NaTl2InCl4 (P2/m, No. 10) was studied in HSE06, where its calculated E_gap equals 2.03 eV.
Within r2SCAN+D3(BJ), TiSe2 (R-3m, No. 166) (+2.4% (0001) biaxial strain) is found to have a calculated E_gap of 0.00 eV. In the lab, unstrained TiSe2 (P-3m1) shows a band gap of 0.07 eV.
ScInGa2N4 (C2/m, No. 12) (lattice parameters set to ScInAl2N4 values) was studied in B3PW91, where its calculated E_gap equals 3.31 eV.
CTe2 (P4_2/mnm, No. 136) was studied in HSE06+D3(BJ), where its calculated E_gap equals 0.84 eV.